First-principles data

- ZrNiGe (Pnma, No. 62), (100) surface plane, top layer half a layer of Zr, then half a layer of Zr and Ni: r2SCAN meta-GGA work function 3.71 eV
- BaAsS$_3$ (P2$_1$/c, No. 14), T = 600 K: r2SCAN+rVV10 frequency below which heat is carried in 100 nm grains (50%) 29 cm-1, frequency below which heat is carried in 100 nm grains (90%) 69 cm-1
- cubic BaPbO3 (Pm-3m): LAK calculated band gap 0.00 eV
- Ti$_2$AgZn$_3$ (P4/mmm, No. 123): r2SCAN meta-GGA mean Bader basin volume (Ti) 12.3 Å³, mean Bader basin volume (Ag) 17.3 Å³, mean Bader basin volume (Zn) 16.9 Å³
- Ca2Cu (Pnma): r2SCAN+rVV10 elastic constant (C44) 10.2 GPa, elastic constant (C55) 14.0 GPa, elastic constant (C66) 17.5 GPa
- TlCdBr$_3$ (Pnma, No. 62), (101) surface plane, top layer Tl, then Br, Tl, Br, Br and Cd: r2SCAN+rVV10 outer atoms move out from slab middle (Tl) -0.49 Å
- Ba$_4$RhO$_6$ (R-3c, No. 167), (10-11) surface plane, top layer O, then 2 Ba, from the bulk band edges: r2SCAN meta-GGA surface ionization energy 2.21 eV
- AgNi$_3$Cu$_3$Al (R3m, No. 160): DFT-LDA calculated band gap 0.00 eV
- monazite-type YPO$_4$, T = 300 K: r2SCAN meta-GGA cubic forces at classical thermal displacements percent of harmonic 13, four phonon percent of heat carrying phonons scattering 10, tunnelling percent of conductivity 11
- BaSrZn$_2$O$_2$Se$_2$ (P3m1, No. 156), F replacing O (F$_\text{O}$), Wyckoff position 1c at (2/3, 1/3, 0.45), chemical potential limit giving the lowest defect formation energy: r2SCAN with HSE06 band edges (remark: further charges may be stable) formation energy with Fermi level at valence band top (charge +1) -1.43 eV, formation energy with Fermi level at valence band top (charge -1) 4.89 eV
- Sc$_4$GeP$_2$ (Cmcm, No. 63): r2SCAN meta-GGA mean Bader charge (Sc) 1.53 e, mean Bader charge (Ge) -2.12 e, mean Bader charge (P) -2.00 e
- forsterite (Mg$_2$SiO$_4$): HSE06 hybrid DFT volume 10.3 Å³ per atom [experiment: volume = 10.37 Å³/atom (295 K, diffraction)]
- amorphous Sn$_{0.44}$In$_{0.29}$Ga$_{0.27}$O$_x$: r2SCAN with HSE06's shift (remark: a learned potential made the glass) refractive index at 633 nm 2.062
- AgPtPS$_2$ (Cmc2$_1$, No. 36): HSE06 hybrid DFT calculated least direct gap 1.32 eV, calculated band gap with spin-orbit coupling 0.96 eV, calculated least direct gap with spin-orbit coupling 1.37 eV
- La3NiGa3 (C2/m): r2SCAN meta-GGA calculated band gap 0.00 eV
- Ta2GaC MAX phase (P63/mmc): r2SCAN meta-GGA electrons per atom (filled shells, Ta 5d) 3.9, band centre from the Fermi level (filled shells, Ta 5d) -3.73 eV, electrons per atom (filled shells, Ga 4s) 1.1, band centre from the Fermi level (filled shells, Ga 4s) -6.96 eV, electrons per atom (filled shells, Ga 4p) 2.2, band centre from the Fermi level (filled shells, Ga 4p) -3.58 eV
- LaAu$_6$Al$_3$ (P1, No. 1): r2SCAN meta-GGA bulk modulus 106 GPa
- Ba5AgSi2 (I4/mcm): r2SCAN meta-GGA nearest neighbours (Si–Si) 2.46 Å, nearest neighbours (Ba–Si) 3.41 Å, nearest neighbours (Ba–Ag) 3.72 Å
- C$_8$H$_8$NO$_9$Pr (P-1, No. 2): r2SCAN+rVV10 volume 9.4 Å³ per atom
- La5Ni6Al11 (Cmmm): r2SCAN meta-GGA states at the Fermi level 0.37 per eV per atom
- NbAuZn4 (P6/mmm): r2SCAN meta-GGA mean Bader basin volume (Nb) 15.4 Å³, mean Bader basin volume (Au) 21.5 Å³, mean Bader basin volume (Zn) 13.6 Å³
- K$_3$NbSe$_4$ (Pnma, No. 62), Mn replacing Nb (Mn$_\text{Nb}$): r2SCAN+rVV10 with HSE06 band edges (remark: further charges may be stable) transition level above valence band (0/-1) 1.54 eV, transition level below conduction band (0/-1) 1.12 eV, transition level above valence band (-1/-2) 2.19 eV, transition level below conduction band (-1/-2) 0.46 eV
- Zr$_2$O (P4$_2$/mnm, No. 136): r2SCAN meta-GGA field gradient Vzz (Zr) -0.48 ×10²¹ V/m², field gradient's asymmetry (Zr) 0.24, quadrupole coupling size (Zr) 2.03 MHz, highest NQR line (Zr) 0.602 MHz, field gradient Vzz (O) 2.11 ×10²¹ V/m², field gradient's asymmetry (O) 0.33
- NbNi4As2 (P42/mnm): r2SCAN meta-GGA interband ε2 (3 eV) 14, interband ε2 (5 eV) 7.8
- CsBi$_4$Te$_6$ (C2/m, No. 12): rVV10 energy of formation -0.37 eV per atom
- La$_6$MgZn$_2$ (Immm, No. 71): r2SCAN meta-GGA calculated band gap 0.00 eV
- RbYS$_2$ (R-3m, No. 166), Ba replacing Rb (Ba$_\text{Rb}$), Δμ at the growth limit of lowest defect ΔH$_f$: r2SCAN+rVV10 with HSE06 band edges formation energy with Fermi level in mid gap -0.92 eV
- K$_2$CuAuO$_4$ (Amm2, No. 38): DD-r2SCANH calculated smallest direct gap 4.237 eV
- HfGeTe$_4$ (Cmc2$_1$, No. 36): HSE06 hybrid DFT calculated band gap 0.82 eV [experiment: band gap = 0.6 eV (UV-vis-NIR absorption)]
- Li$_2$Ga$_2$S$_3$Se (C2, No. 5): SCAN (remark: doubtful: it includes the strain energy of another functional's geometry) energy of formation -1.14 eV per atom
- amorphous Fe$_{0.72}$B$_{0.19}$Ti$_{0.09}$: r2SCAN meta-GGA (remark: a learned potential made the glass) density 7.02 g/cm³
- Mn$_7$Pd$_9$ (I4/mmm, No. 139): r2SCAN meta-GGA magnetisation 0.22 T, spin polarisation at Fermi level 28 %